Calculated properties

Crystal  Space group  System  Method  Remark  Result  expt.
tetragonal FrLiTe  P4/nmm  -  r2SCAN+rVV10  -  calculated minimum direct band gap 2.48 eV; calculated energy gap including spin-orbit interaction 2.12 eV; calculated minimum direct band gap with spin-orbit coupling 2.22 eV  -
amorphous Nb94Si6 oxide  -  -  r2SCAN+rVV10  a learned potential made the glass  longitudinal acoustic (LA) sound velocity v_LA 4.24 km/s; transverse elastic wave velocity 2.39 km/s  -
tetragonal Hf3Pd12Ag  P4/mmm  -  r²SCAN  -  principal component of the electric field gradient at the silver site 1.52 ×10²¹ V/m²; asymmetry parameter of the electric field gradient at Ag 0.00  -
YSc2Pd4Al  R-3m  -  r²SCAN  -  principal component of the electric field gradient at the aluminum site -0.82 ×10²¹ V/m²; asymmetry parameter of the electric field gradient at Al 0.00; magnitude of e²qQ/h at the Al site 2.92 MHz; frequency of the uppermost Al NQR line 0.876 MHz  -
Na2YAsO4  P2/m  -  optB86b-vdW  -  conduction-band effective mass 0.47 mₑ  -
tetragonal KCu2F8  I422  -  r²SCAN  -  average QTAIM atomic volume of K 19.6 Å3; average QTAIM atomic volume of Cu 8.7 Å3; average QTAIM atomic volume of F 15.0 Å3  -
monoclinic BaBiAlS4  P2_1/m  holes  r2SCAN + spin-orbit coupling  -  Seebeck coefficient (1e+18 cm⁻³ doping, 300 K) 622 uV/K; Seebeck coefficient (1e+19 cm⁻³ doping, 300 K) 424 uV/K; Seebeck coefficient (1e+20 cm⁻³ doping, 300 K) 229 uV/K; Seebeck coefficient (1e+21 cm⁻³ doping, 300 K) 57 uV/K  -
η-Nb3Fe3N  Fd-3m  (100) slab, top layer half a plane of Nb, then Nb  r²SCAN  -  surface energy γ 3.01 J/m²  -
NiGe(101) on top of Ta2Si(211)  -  -  r2SCAN+rVV10  -  work of separation (WoS) 3.77 J/m²; shortest interfacial contact distance 2.27 Å; contact potential difference V_CPD 0.286 eV  -
C6H7NO2S  Pc  H vacancy, site 2a at 0.93 0.14 0.53  DD-RSH-CAM  -  donor level (+/0) above E_v 0.57 eV; donor level (+/0) below E_c 6.02 eV; acceptor level (0/-) above E_v 4.53 eV; acceptor level (0/-) below E_c 2.07 eV  -
trigonal Y2NiGa3  P3m1  -  r²SCAN  -  abs. cross section per particle volume (small sphere in water, 400–700 nm) 17 μm²/μm³; abs. cross section per particle volume (small sphere in water, 700–1350 nm) 5.5 μm²/μm³  -
melt-quenched amorphous SiO2-Ta2O5-Al2O3 (molar ratio 66.7:18.7:14.7)  -  -  r²SCAN  a learned potential made the glass  formation energy E_f -2.942 eV/atom  -
monoclinic C3H6N6O  P2_1/c  -  r2SCAN+rVV10  -  C 2p PDOS per atom integrated over occupied states 2.8; barycentre of the filled part of the C 2p band referenced to the valence band edge E_v -5.28 eV; H 1s PDOS per atom integrated over occupied states 0.6; barycentre of the filled part of the H 1s band referenced to the valence band edge E_v -5.13 eV; O 2p PDOS per atom integrated over occupied states 4.3; barycentre of the filled part of the O 2p band referenced to the valence band edge E_v -3.68 eV  -
rhombohedral CoAlO3  R-3  -  HSE06+BSE  -  photon energy of the first optically allowed exciton resonance 3.986 eV  -
DyPo  Fm-3m  -  r2SCAN+rVV10  -  abs. cross section per particle volume (small sphere in water, 400–700 nm) 23 μm²/μm³; abs. cross section per particle volume (small sphere in water, 700–1350 nm) 16 μm²/μm³  -
monoclinic CuSnTeO6  C2/c  -  r2SCAN+U  -  principal component of the electric field gradient at the tellurium site 8.45 ×10²¹ V/m²; asymmetry parameter of the electric field gradient at Te 0.33  -
tetragonal MgHfRh4Zn2  P4/mmm  neutral Zn monovacancy (VZn) (site 2 of 2), 32-atom supercell  DFT-LDA  -  DOS within ~0.4 eV of E_F 0.491 states/eV per atom  -
HfSi contact to Si(001), with B segregated at the interface  -  -  r²SCAN  -  interface energy 1.70 J/m²  -
monoclinic hafnium oxide  P2_1/c  Hf-site Ta (TaHf)  r2SCAN with HSE06 band edges  -  donor level (+/0) above E_v 4.46 eV; donor level (+/0) below E_c 1.23 eV; acceptor level (0/-) above E_v 4.95 eV; double acceptor level (-/2-) above E_v 5.65 eV  -
trigonal PdNi3Au3In3  P3m1  biaxial ε_∥ = -0.8%, (0001) plane  SOGGA11  -  DOS within ~0.2 eV of E_F 0.563 states/eV per atom; E(ε) − E(0) 1.832 meV atom⁻¹; average in-plane stress (tensile positive) -1.633 GPa  -
gamma-indium sulfide  -  -  r2SCAN+rVV10  -  elastic shear modulus 21.2 GPa; Young modulus 54.2 GPa; Poisson ratio 0.28; ρ 4.78 g/cc; bulk modulus 33.3 GPa; universal anisotropy index A^U 3.0  density 4.75 g/cm³ (γ, layered, stabilised with As); In2S3 (I41/amd): bulk modulus 57 GPa (powder, 300 K, synchrotron X-ray diffraction in a diamond anvil cell)
rhombohedral ordered Ba0.5Ca0.5Se  R3m  -  r2SCAN+rVV10  -  principal component of the electric field gradient at the barium site -10.6 ×10²¹ V/m²; asymmetry parameter of the electric field gradient at Ba 0.00; magnitude of e²qQ/h at the Ba site 60.3 MHz; frequency of the uppermost Ba NQR line 30.2 MHz; principal component of the electric field gradient at the calcium site 0.34 ×10²¹ V/m²; asymmetry parameter of the electric field gradient at Ca 0.00  -
monoclinic La3Pt8Ga3  C2/m  -  r²SCAN  -  imaginary part of the dielectric constant due to interband transitions at 3 eV 15; imaginary part of the dielectric constant due to interband transitions at 5 eV 7.2  -
orthorhombic La5YCu6  Immm  -  r²SCAN  -  real permittivity ε′ at 633 nm -2.1; ε″(633 nm) 13  -